Calculated properties

With DFT-r2SCAN, we obtain for α-P3N5 (C2/c) a bulk modulus of 153 GPa. In the lab, P3N5 (Imm2) shows a bulk modulus of 116 GPa (powder, synchrotron XRD in a diamond anvil cell to 32.6 GPa). Calculations on RbNaCuP (P21/m) with DFT-PBEsol yield a bulk modulus of 19 GPa. With SevenNet-l3i5 (machine-learned potential), we obtain for CuCdAlSe3 (Cm) a bulk modulus of 56 GPa. Calculations on TiWGeSi3 (C2) with DFT-PBEsol yield a bulk modulus of 177 GPa. Calculations on RhSi2 (Fm-3m) with PET-MAD-S 1.6 (machine-learned potential) yield a bulk modulus of 157 GPa. Calculations on Li4BaSr3P4 (C2/m) with DFT (LDA) yield a bulk modulus of 50 GPa. With DFT-r2SCAN, we obtain for Sc3SnN2 (P63/mmc) a bulk modulus of 138 GPa. Calculations on NdGaTe2 (P21/m) with DFT-r2SCAN yield a bulk modulus of 50 GPa. Calculations on Ir4HgGa3 (P4/mmm) with PET-MAD-S 1.6 (machine-learned potential) yield a bulk modulus of 204 GPa. With DFT-r2SCAN, we obtain for Pu2O3 (Ia-3) a bulk modulus of 125 GPa. With DFT-r2SCAN, we obtain for NbW2MoB4 (Amm2) a bulk modulus of 328 GPa. Calculations on ZrTiPd2Sn2 (Pm) with DFT-r2SCAN yield a bulk modulus of 129 GPa. Calculations on MgCdTeSe (R3m) with r2SCAN+rVV10 yield a bulk modulus of 45 GPa. Calculations on Sr3Ta2O3S4 (P63) with SevenNet-0 (machine-learned potential) yield a bulk modulus of 48 GPa. With DFT-r2SCAN, we obtain for FeIr2Zn (P4/mmm) a bulk modulus of 247 GPa. Calculations on IrBiP (P21/c) with DFT-r2SCAN yield a bulk modulus of 143 GPa. Calculations on V2Se3S (P-6m2) with r2SCAN+rVV10 yield a bulk modulus of 44 GPa. With DFT-r2SCAN, we obtain for Y3MgAgAu2Ga2 (Amm2) a bulk modulus of 86 GPa. Calculations on FeRh2Pt (P4/mmm) with DFT-r2SCAN yield a bulk modulus of 248 GPa. With DFT-r2SCAN, we obtain for SrSi6N8 (Imm2) a bulk modulus of 162 GPa. Calculations on LiCd2InSe4 (Cm) with DFT-r2SCAN yield a bulk modulus of 41 GPa. Calculations on Ca2YZn6 (P6/mmm) with DFT-r2SCAN yield a bulk modulus of 54 GPa. Calculations on Nb5Ga13 (Cmmm) with DFT-r2SCAN yield a bulk modulus of 138 GPa. With DFT-r2SCAN, we obtain for Mg4Pt2Cu (R-3m) a bulk modulus of 90 GPa.